DFT results

According to HSE, F_Se in monoclinic Al2Se3 (dialuminum triselenide) in Cc (at (0.14, 0.42, 0.36), Wyckoff 4a) has a (1+/1-) level relative to the valence band maximum of 2.09 eV and a (1+/1-) level's depth below the conduction band minimum of 0.88 eV.
According to r²SCAN, rhombohedral FeIr3Zr2 in R-3m (remark: metallic, and in good metals electrons carry most of the heat) has a B/G of 2.12, a longitudinal sound velocity vL of 5.18 km s⁻¹, a speed of sound (transverse waves) of 2.79 km s⁻¹, a Debye velocity of 3.11 km s⁻¹, a Debye temp. of 365 K and a κph,min of 0.93 W/(m·K).
At the r²SCAN level, BaPd5Al2 in Immm shows a stiffness matrix element C11 of 133 GPa, a stiffness matrix element C12 of 69.1 GPa, a stiffness matrix element C13 of 67.4 GPa, a stiffness matrix element C22 of 173 GPa, a stiffness matrix element C23 of 67.7 GPa and a stiffness matrix element C33 of 134 GPa.
At the r²SCAN level, Pd2CuGa in Fm-3m shows a Fermi-level DOS projected onto Pd 4d orbitals (per eV per Pd atom) of 0.32, a Fermi-level DOS projected onto Cu 3d orbitals (per eV per Cu atom) of 0.11, a Fermi-level DOS projected onto Ga 4s orbitals (per eV per Ga atom) of 0.065 and a Fermi-level DOS projected onto Ga 4p orbitals (per eV per Ga atom) of 0.52.
At the r²SCAN level, orthorhombic Ga5Hf2Zn in Cmmm shows an average volume per atom of 16.8 A^3/atom.
According to r²SCAN, rhombohedral Mn4SbSe8 in R-3m has a zz component of the Sb electric-field-gradient tensor in its principal axis system of -0.81 ×10²¹ V/m², an asymmetry parameter of the electric field gradient at Sb of 0.00, an unsigned quadrupole coupling constant (QCC) of Sb of 10.6 MHz and a highest Sb NQR frequency of 3.17 MHz.
According to r²SCAN, monoclinic AlGaY6Zn4 in C2/m has an average volume per atom of 22.8 A^3/atom.
According to r²SCAN, Ca2Pt2Ga in C2/c has a stiffness matrix element C46 of 3.5 GPa.
According to r²SCAN, trigonal AgAsO8V2 in P-3m1 has a formation energy from the elements of -1.78 eV per atom.
According to r²SCAN, monoclinic H2MgO8Se2 (001) in P2_1/c (O termination above H, O (out of SeO), Se (out of SeO), O and O, from the bulk band edges) has an E_vac − E_VBM of 8.64 eV.
According to r²SCAN, Rb2CeZn3F12 in R-3m has an energy above the hull (EAH) of 69 meV atom⁻¹, a cohesive energy of 4.18 eV per atom and a crystal density of 4.44 g/cc.
According to r2SCAN+U, orthorhombic BaMn3O12P3 in Imma has a pressure coefficient of the band gap dE_g/dP of 12.4 meV/GPa, a theoretical band-gap deformation potential dE_g/d ln V of -1.28 eV, a theoretical change in the smallest direct energy gap per unit volumetric strain of -1.28 eV, a log-log slope of magnetic moment versus volume of 0.09 and a bulk modulus B of 103 GPa.
Measurements on Se (P21/c) find a volume of 28.47 Å³/atom (173 K, diffraction). At the rVV10 level, monoclinic Se (elemental selenium) in P2_1 shows an average volume per atom of 28.6 A^3/atom.
According to HSE, tetragonal AgGaPPd4 in P4/mmm has an average volume per atom of 15.2 A^3/atom.
At the evGW@r2SCAN level, monoclinic Ag2Br2Cl2Hg in C2 ([001], [010] shear strain component = +1.12%) shows a theoretical direct gap Eg,dir of 3.588 eV.
At the r²SCAN level, zircon-type lutetium vanadate in I4_1/amd (remark: the highest of several in any direction) shows an ωLO(q → 0) of 972 cm⁻¹.
At the r2SCAN+rVV10 level, monoclinic FePdTe4 in P2/m shows a stiffness matrix element C44 of 34.2 GPa, a stiffness matrix element C55 of 19.5 GPa, a stiffness matrix element C66 of 15.3 GPa, a stiffness matrix element C15 of 0.5 GPa, a stiffness matrix element C25 of -10.7 GPa and a stiffness matrix element C35 of 10.1 GPa.
According to r²SCAN, orthorhombic Ca2SnZn in Amm2 has a density of states at the Fermi energy of 0.49 per eV per atom.
According to GGA-PBEsol, rhombohedral InGaZnO4 (indium gallium zinc oxide) in R3m has an average volume per atom of 11.7 A^3/atom.
According to r²SCAN, Ag3ClF2 in Pmmn has an a-axis hole mass mh,a of 0.71 m0, a hole eff. mass (c direction) of 1.8 m0 and a b-axis hole mass mh,b of 2.4 m0.
Measurements on CdGa4Sb4Te (alloy, F-43m) find a band gap of 0.8 eV (300 K, handbook value). According to r2SCANh, rhombohedral CdGa4Sb4Te in R3m has a theoretical direct gap Eg,dir of 0.752 eV.
At the r2SCAN+rVV10 level, a film of tetragonal AlInP2(100) [zincblende (110)] on tetragonal CuInSe2(110) shows an ideal work of separation of 1.61 J m⁻², a minimum distance across the interface of 2.24 angstrom and an interface dipole potential step of 0.07 eV.
According to r2SCAN+rVV10, trigonal Ag2Cl9K3Pb in P-3m1 has an intensity reflection coefficient at 450 nm of 3 %, an intensity reflection coefficient at 550 nm of 3 %, an intensity reflection coefficient at 633 nm of 25 % and an intensity reflection coefficient at 650 nm of 26 %.
According to r²SCAN, orthorhombic Al2As4Ca3 in Pnnm (absolute temperature 600 K) has a median heat-carrier MFP of 11 nm, a median group velocity of heat-carrying phonons of 2.5 km s⁻¹ and a median phonon scattering time for heat-carrying modes of 4.5 ps.